Q: What does PBEsol+SOC give for uranium digermanide [Cmmm]?
A: The DOS within ~0.2 eV of EF is 1.757 states/eV per atom, the largest atomic spin magnetic moment is 1.273 μ_B and the magnitude of the largest atomic orbital magnetic moment is 1.436 μ_B.
In experiments on UGe2 (Cmmm), the ordered moment is 1.48 μB (orthorhombic, for U).

Q: What does hybrid DFT (HSE06) give for Cd2 Ge2 S3 Te1 [Cm]?
A: The calculated band-gap energy is 0.56 eV.

Task: estimate the DFT (r2SCAN) result for Ag8 Y1 Zn4 [I4/mmm].
Answer: 4d-projected electron count per Y site in the occupied bands 2.2, mean energy of the filled yttrium 4d states measured from the Fermi level -2.30 eV, 4d-projected electron count per Ag site in the occupied bands 9.9, mean energy of the filled silver 4d states measured from the Fermi level -5.11 eV, 3d-projected electron count per Zn site in the occupied bands 10 and mean energy of the filled zinc 3d states measured from the Fermi level -7.69 eV

Task: estimate the DFT (r2SCAN) result for Br3 Gd5 O10 Te2 [C2/m].
Answer: electric field gradient Vzz at Te -48.1 ×10²¹ V/m² and (Vxx − Vyy)/Vzz at the Te site 0.17

Task: estimate the hybrid DFT (HSE06) result for a selenium vacancy defect in Cd2 Hg1 Se1 Te2 [Cmc2_1].
Answer: (+2/0) defect level above the top of the valence band 0.64 eV and (+2/0) defect level below the bottom of the conduction band 0.37 eV

Task: estimate the DFT-PBEsol result for As2 B1 In3 Sb2 [P3m1].
Answer: DOS within ~0.2 eV of EF 0.221 states/eV per atom

Task: estimate the hybrid DFT (HSE06) result for Au vacancy in SrAu2O4 [I41/a] (remark: further charges may be stable).
Answer: (+1/0) defect level above the top of the valence band 1.22 eV and (+1/0) defect level below the bottom of the conduction band 2.03 eV

Task: estimate the r2SCAN+U+rVV10 result for H6 Mn1 O16 S4 [P2_1/c].
Answer: conduction-band density-of-states effective mass 0.35 m_0, effective density of states in the conduction band at 300 K 5.1e+18 cm⁻³, energy separation to the next conduction band of the same spin 0.52 eV, spin splitting between the conduction band edges 0.19 eV, mh 6.0 m_0 and hole density-of-states effective mass 6.7 m_0

Task: estimate the DFT (r2SCAN) result for Ba2OTe [P4/nmm] (-2% biaxial strain in the (001) plane).
Answer: strong optical absorption onset E_onset at 10 μm⁻¹ 3.242 eV, reflectivity R(λ = 589 nm) 17.91 %, n(589 nm) 2.467, Im(ñ) at 589 nm 0.002, n(193 nm) 2.026 and Im(ñ) at 193 nm 1.667

Q: What does r2SCAN+rVV10 give for Br6 In2 Pa1 [P2_1/c]?
A: The 4p-projected electron count per Br site in the occupied bands is 5.2 and the centroid of the occupied Br 4p PDOS (E_VBM = 0) is -3.53 eV.

Q: What does DFT (r2SCAN) give for InSiP3 [Pnma]?
A: The rms atomic displacement of indium per Cartesian direction at 298 K is 0.107 Å, the rms atomic displacement of silicon per Cartesian direction at 298 K is 0.081 Å and the rms atomic displacement of phosphorus per Cartesian direction at 298 K is 0.082 Å.

Task: estimate the rSCAN result for B4 Ta1 V1 [P6/mmm] (SL with (m, n) = (1, 1)).
Answer: calculated band-gap energy 0.00 eV

Task: estimate the r2SCAN, with independent particles result for Ir1 Sn1 Zr1 [P-62m] (gap: HSE06).
Answer: thickness giving an optical density (OD) of 3 at a wavelength of 193 nm 46 nm, 193 nm refractive index (RI) of the film 1.70 and imaginary refractive index k of the film at 193 nm 2.31

Q: What does hybrid DFT (HSE06) give for Cu3 S8 Ta2 Tl3 [C2]?
A: The calculated minimum direct band gap is 3.00 eV, the calculated band-gap energy (incl. SOC) is 2.41 eV and the calculated spin-orbit-corrected direct band-gap energy is 2.78 eV.

Q: What does r2SCAN+SOC give for Al4 Ga1 In1 Pd4 [C2/m] (-3% axial strain in the [001] direction)?
A: The DOS within ~0.2 eV of EF is 0.236 states/eV per atom, the E(ε) − E(0) is 7.536 meV atom⁻¹ and the uniaxial stress σ (positive in tension) is -4.883 GPa.

Q: What does r2SCAN+U give for MnGe2O6 [P42/mnm]?
A: The vibrational free energy F_vib at T = 50 K is 84 meV atom⁻¹, the vibrational free energy F_vib at T = 100 K is 83 meV atom⁻¹, the vibrational free energy F_vib at T = 200 K is 78 meV atom⁻¹, the vibrational free energy F_vib at T = 298 K is 68 meV atom⁻¹, the vibrational free energy F_vib at T = 600 K is 3 meV atom⁻¹ and the vibrational free energy F_vib at T = 1000 K is -137 meV atom⁻¹.